First-principles data

CaZn2P2 in P-3m1, temperature: 300 by self-consistent phonons (a learned potential corrected by r²SCAN, on DFT's structure as the potential relaxed it when warm) -> static frequency of the softest supercell mode at 300 K from SCPH with an r2SCAN-corrected MLIP 36 1/cm, SCPH static frequency of the lowest cell-doubling phonon at 300 K with an r2SCAN-corrected MLIP 60 1/cm, static-limit frequency of the softest q = 0 optical phonon at 300 K from SCPH with a machine-learned force field corrected to r²SCAN 91 1/cm, SCPH anharmonicity parameter σ at T = 300 K with an interatomic potential corrected to the r2SCAN level 0.24, V(300 K) from SCPH with an ML potential corrected to r²SCAN 19.26 Å3/atom, vibrational contribution to the free energy at 300 K by SCPH with an interatomic potential corrected to the r2SCAN level -8.9 meV per atom [expt.: volume 19.31 Å³/atom (diffraction)]
F$_4$MgNa$_2$ in I4/mmm, temperature: 300 by self-consistent phonons (a learned potential corrected by r²SCAN, on DFT's structure as the potential relaxed it when warm) -> static frequency of the softest supercell mode at 300 K from SCPH with an r2SCAN-corrected MLIP -64 1/cm, SCPH static frequency of the lowest cell-doubling phonon at 300 K with an r2SCAN-corrected MLIP -64 1/cm, static-limit frequency of the softest q = 0 optical phonon at 300 K from SCPH with a machine-learned force field corrected to r²SCAN 87 1/cm, lowest optical ω$_{static}$(Γ), if polar (SCPH, 300 K, r2SCAN-corrected MLP) 87 1/cm, degree of anharmonicity at 300 K with zero-point vibrations included (SCPH, ML potential corrected to r2SCAN) 0.58, V(300 K) from SCPH with an ML potential corrected to r²SCAN 12.67 Å3/atom
LiAgI2 in P4/mmm, temperature: 300 by self-consistent phonons (a learned potential corrected by r²SCAN, on DFT's structure as the potential relaxed it when warm) -> static frequency of the softest supercell mode at 300 K from SCPH with an r2SCAN-corrected MLIP 18 1/cm, SCPH static frequency of the lowest cell-doubling phonon at 300 K with an r2SCAN-corrected MLIP 23 1/cm, static-limit frequency of the softest q = 0 optical phonon at 300 K from SCPH with a machine-learned force field corrected to r²SCAN 31 1/cm, lowest optical ω$_{static}$(Γ), if polar (SCPH, 300 K, r2SCAN-corrected MLP) 31 1/cm, SCPH anharmonicity score at 300 K for the structure relaxed by an r2SCAN-corrected machine-learned interatomic potential 0.55, vibrational contribution to the free energy at 300 K by SCPH with an interatomic potential corrected to the r2SCAN level -79.7 meV per atom
scandium sesquiselenide (Sc$_2$Se$_3$) in Fddd, temperature: 300 by self-consistent phonons (a learned potential corrected by r²SCAN, on DFT's structure as the potential relaxed it when warm) -> static frequency of the softest supercell mode at 300 K from SCPH with an r2SCAN-corrected MLIP 36 1/cm, SCPH static frequency of the lowest cell-doubling phonon at 300 K with an r2SCAN-corrected MLIP 36 1/cm, static-limit frequency of the softest q = 0 optical phonon at 300 K from SCPH with a machine-learned force field corrected to r²SCAN 60 1/cm, SCPH anharmonicity parameter σ at T = 300 K with an interatomic potential corrected to the r2SCAN level 0.22, V(300 K) from SCPH with an ML potential corrected to r²SCAN 24.53 Å3/atom, vibrational contribution to the free energy at 300 K by SCPH with an interatomic potential corrected to the r2SCAN level -22.6 meV per atom
C$_2$N$_3$Zn in C2/m, temperature: 300 by self-consistent phonons (a learned potential corrected by r²SCAN+rVV10, on DFT's structure as the potential relaxed it when warm) -> static frequency of the softest supercell mode at 300 K from SCPH with an r2SCAN-corrected MLIP -11 1/cm, SCPH static frequency of the lowest cell-doubling phonon at 300 K with an r2SCAN-corrected MLIP -11 1/cm, static-limit frequency of the softest q = 0 optical phonon at 300 K from SCPH with a machine-learned force field corrected to r²SCAN 37 1/cm, SCPH anharmonicity parameter σ at T = 300 K with an interatomic potential corrected to the r2SCAN level 0.30, V(300 K) from SCPH with an ML potential corrected to r²SCAN 17.48 Å3/atom, vibrational contribution to the free energy at 300 K by SCPH with an interatomic potential corrected to the r2SCAN level 78.7 meV per atom
KIrTe2 in R-3m, temperature: 300 by self-consistent phonons (a learned potential corrected by r²SCAN+rVV10, on DFT's structure as the potential relaxed it when warm) -> static frequency of the softest supercell mode at 300 K from SCPH with an r2SCAN-corrected MLIP 26 1/cm, SCPH static frequency of the lowest cell-doubling phonon at 300 K with an r2SCAN-corrected MLIP 26 1/cm, static-limit frequency of the softest q = 0 optical phonon at 300 K from SCPH with a machine-learned force field corrected to r²SCAN 90 1/cm, lowest optical ω$_{static}$(Γ), if polar (SCPH, 300 K, r2SCAN-corrected MLP) 90 1/cm, SCPH anharmonicity parameter σ at T = 300 K with an interatomic potential corrected to the r2SCAN+rVV10 level 0.18, V(300 K) from SCPH with an ML potential corrected to r²SCAN 27.95 Å3/atom
Cs$_2$FNbO$_3$ in Cm, temperature: 300 by self-consistent phonons (a learned potential corrected by r²SCAN+rVV10, on DFT's structure as the potential relaxed it when warm) -> static frequency of the softest supercell mode at 300 K from SCPH with an r2SCAN-corrected MLIP 25 1/cm, SCPH static frequency of the lowest cell-doubling phonon at 300 K with an r2SCAN-corrected MLIP 25 1/cm, static-limit frequency of the softest q = 0 optical phonon at 300 K from SCPH with a machine-learned force field corrected to r²SCAN 74 1/cm, lowest optical ω$_{static}$(Γ), if polar (SCPH, 300 K, r2SCAN-corrected MLP) 74 1/cm, degree of anharmonicity at 300 K with zero-point vibrations included (SCPH, ML potential corrected to r2SCAN) 0.22, V(300 K) from SCPH with an ML potential corrected to r²SCAN 18.44 Å3/atom